Within r2SCAN+rVV10, WSi2(001) [I4/mmm] on top of Pd4S(001) [P-42_1c] is found to have a W_sep of 4.68 J/m^2, a shortest film–substrate distance of 2.23 angstrom and a contact potential difference of -0.17 eV. trigonal Cu2PbSiS4 in P3_121, no. 152 was studied in HSE06, where its calculated band gap equals 2.34 eV. When Cu2PbSiS4 (α, trigonal) is measured, the band gap is 1.69 eV. Within r2SCAN, orthorhombic Ta2P in Pnnm, no. 58 is found to have a 5d orbital population per Ta atom (occupied states) of 4.2, a DOS-weighted average of E − E_F over occupied Ta 5d states of -3.12 eV, a 3p orbital population per P atom (occupied states) of 3.6 and a DOS-weighted average of E − E_F over occupied P 3p states of -5.44 eV. Within HSE06, perite BiPbO2Cl is found to have a calculated minimum vertical gap between the valence and conduction bands of 3.10 eV, a calculated SOC-corrected band gap of 2.90 eV and a calculated lowest direct energy gap with spin–orbit effects of 2.92 eV. As measured, BiPbO2Cl (Cmcm) has an optical gap of 2.45 eV (at an unstated temperature, by diffuse reflectance, on a powder). Within PET-OMat-S+D3(BJ) (machine-learned potential), a neutral Sb-on-As antisite (Sb(As)) (site 3 of 4) in monoclinic Al3As2Sb in Pm, no. 6 (48-atom supercell, referenced to the pure elements) is found to have an E_form of 0.68 eV. Within r2SCAN+rVV10, amorphous Hf0.44La0.37Al0.19O1.72 (remark: a learned potential made the glass) is found to have a material density of 7.177 g/cc, a Young's modulus of 109.182 GPa, an average cation coordination number of 6.147, an avg. bond length of 2.233 angstrom and a ΔE_form of -3.676 eV/atom. A Be substitutional on B (Be(B)) in tetragonal AlAg2BSe4 in I-4, no. 82 (optimal growth conditions for forming the defect) was studied in r2SCAN with HSE06 band edges, where its E_f(q = 0, E_F = E_VBM) equals 0.74 eV and its E_f(q = -1, E_F = E_VBM) equals 0.86 eV. rhombohedral Ir8Y3Sr in R3m, no. 160 was studied in r2SCAN, where its interband part of Im ε(ω) at a photon energy of 3 eV equals 15 and its interband part of Im ε(ω) at a photon energy of 5 eV equals 5.6. triclinic Zn3Fe9P8O32 in P-1, no. 2 was studied in r2SCAN+U, where its ΔE to next VB (same spin) equals 0.00 eV and its magnitude of the VBM offset between spin channels equals 0.01 eV. Within r2SCAN+rVV10 shifted to the HSE06 gap, rhombohedral N3S3F3 (thiazyl fluoride trimer) in R-3, no. 148 is found to have an optical absorption edge at 1 μm⁻¹ (direct transitions only) of 5.51 eV, a calculated absorption threshold measured from the band-gap energy of 0.05 eV, an optical absorption edge at 10 μm⁻¹ (direct transitions only) of 5.53 eV, a direct-transition absorption coefficient α(589 nm) of 0.00 per μm and an ideal solar cell efficiency η (thickness L = 0.5 μm, direct absorption) of 0.0 %. Within r2SCAN+rVV10, trigonal Cd2Ba2O2TeSe in P3m1, no. 156 is found to have an E_hull of 4 meV atom⁻¹, an energy of cohesion of 4.07 eV/atom, a D_calc of 5.81 g/cc and a formation energy per atom including spin-orbit coupling of -1.819 eV/atom. Within r2SCAN+rVV10, rhombohedral ZrIn2I6 in R-3, no. 148 is found to have a calculated minimum vertical gap between the valence and conduction bands of 1.61 eV and a calculated SOC-corrected band gap of 1.46 eV. SrZrO3(010) [Pnma] on top of LaSF(001) [P4/nmm] was studied in r2SCAN+rVV10, where its W_sep equals 1.20 J/m^2, its shortest film–substrate distance equals 2.40 angstrom and its dipole potential step across the interface equals -1.40 eV. Within r2SCAN+rVV10, amorphous Ta0.51Si0.29La0.15Hf0.05O2.18 (remark: a learned potential made the glass) is found to have a material density of 6.027 g/cc, a Young's modulus of 78.605 GPa, an average cation coordination number of 5.441, an avg. bond length of 2.011 angstrom and a ΔE_form of -3.148 eV/atom. Within r2SCAN with spin–orbit coupling, electron transport in orthorhombic HgNaPO4 in Cmcm, no. 63 is found to have a largest ratio of power factor to scattering time at 300 K of 3.3 ×10¹⁰ W/(m K² s), a largest ratio of power factor to scattering time at 600 K of 9.0 ×10¹⁰ W/(m K² s) and a largest ratio of power factor to scattering time at 900 K of 16 ×10¹⁰ W/(m K² s). monoclinic PtNiAs4 in P2_1/c, no. 14 was studied in HSE06, where its calculated band gap equals 0.00 eV. orthorhombic AlGa2InAs4 in Pmm2, no. 25 (+0.8% (100) biaxial strain) was studied in SOGGA, where its calculated minimum direct band gap equals 0.414 eV. monoclinic Sn2Co2BaO7 in C2/m, no. 12 (300 K) was studied in r2SCAN+U, where its κ_L along a in a single 100 nm grain equals 3.3 W/(m·K), its κ_L along b in a single 100 nm grain equals 3.2 W/(m·K) and its lattice thermal conductivity κ_L of an individual 100 nm crystallite along the c axis equals 2.2 W/(m·K). Within r2SCAN, hexagonal GaCo3Nb2 in P6_3/mmc, no. 194 is found to have a width of the photon-energy range with hyperbolic dispersion of 0.00 eV and an average interband ε₂ between 800 and 2500 nm of 50. Within r2SCAN, monoclinic SnSrO in P2_1/m, no. 11 is found to have a D_calc of 5.18 g/cc, an energy above the convex hull of competing phases of 66 meV atom⁻¹, an energy of cohesion of 4.55 eV/atom and a density of states at the Fermi energy of 0.04 per eV per atom. Within r2SCAN, BaAg2PtAu in I4mm is found to have a D_calc of 10.66 g/cc, a mean distance to the closest neighbouring atom of 2.826 angstrom, a lattice constant a of 4.320 angstrom, a unit-cell edge length c of 12.43 angstrom and an average distance from the Ag site to its 8 nearest neighbors of 2.929 angstrom. monoclinic AlN2H6I3 in C2/m, no. 12 was studied in r2SCAN+rVV10, where its EFG V_zz (Al) equals -4.49 ×10²¹ V/m², its EFG asymmetry parameter η at the Al site equals 0.82, its Al quadrupolar coupling constant C_Q (absolute value) equals 15.9 MHz, its highest pure quadrupole resonance frequency of aluminum equals 4.33 MHz, its EFG V_zz (N) equals -3.90 ×10²¹ V/m² and its EFG asymmetry parameter η at the N site equals 0.05. Within r2SCAN+rVV10, amorphous silicon calcium oxynitride (Si0.91Ca0.09O1.586N0.216) (remark: a learned potential made the glass; the cells have voids; this method failed its lab check; its conductivities tend to be low) is found to have a k_AF (T = 300 K) of 0.914 W/(m·K) and a thermal diffusivity at 300 K of 0.512 mm²/s. AgMgF3 in R-3 was studied in r2SCAN, where its r²SCAN energy gap without spin-orbit interaction equals 2.47 eV. CdPbO3 in R-3 was studied in SevenNet-0 (machine-learned potential), where its minimum optical phonon frequency ω_min at the Γ point (imaginary modes negative) equals 79.47 1/cm. CaBe2(PO4)2 in P21/c was studied in r2SCAN, where its conduction-band effective mass equals 0.56 m_0. Within PET-OMAD-S (machine-learned potential), trigonal Al3GaAsSb3 in P3m1, no. 156 is found to have a minimum optical phonon frequency ω_min at the Γ point (imaginary modes negative) of 41.99 1/cm. orthorhombic SnTiS2Se2 in Imm2, no. 44 (keeping the ZrSnS2Se2 lattice) was studied in r2SCAN, where its mean distance to the closest neighbouring atom equals 2.502 angstrom and its average distance from the Ti site to its 6 nearest neighbors equals 2.556 angstrom. Within GW (G0W0 from HSE06), orthorhombic CdHg3Te4 in Pmn2_1, no. 31 is found to have a calculated minimum vertical gap between the valence and conduction bands of 0.44 eV, a Z(VBM) of 0.73 and a CBM quasiparticle weight Z of 0.75. hexagonal CaSHBr in P6_3mc, no. 186 was studied in r2SCAN+rVV10, where its valence-band separation E_v1 − E_v2 equals 0.00 eV. cubic PbIrZrLi in F-43m, no. 216 was studied in r2SCAN, where its E_hull equals 42 meV atom⁻¹, its energy of cohesion equals 4.91 eV/atom, its D_calc equals 11.79 g/cc and its formation energy per atom including spin-orbit coupling equals -0.591 eV/atom. Lu3Ru2Hg in P4/mmm was studied in r2SCAN, where its bulk resistivity times mean free path along the axis where the product is largest equals 11.0 ×10⁻¹⁶ Ω m².